a learned potential, on a structure that the potential relaxed and DFT didn't run on Li4GeO5 (P-1) finished: MLIP-relaxed volume (no DFT relaxation) = 10.10 Å³ per atom, E_f (MLIP energy and geometry, not DFT-relaxed) = -1.956 eV atom⁻¹, energy relative to competing phases from a machine-learning potential, on a geometry optimized with the potential but not with DFT = 105 meV per atom
a learned potential, on a structure that the potential relaxed and DFT didn't run on BeP2O6 (Cc) finished: MLIP-relaxed volume (no DFT relaxation) = 14.72 Å³ per atom, E_f (MLIP energy and geometry, not DFT-relaxed) = -2.620 eV atom⁻¹, energy relative to competing phases from a machine-learning potential, on a geometry optimized with the potential but not with DFT = 27 meV per atom; vs lab value: BeP2O6 (P21/c): volume = 11.51 Å³/atom (diffraction)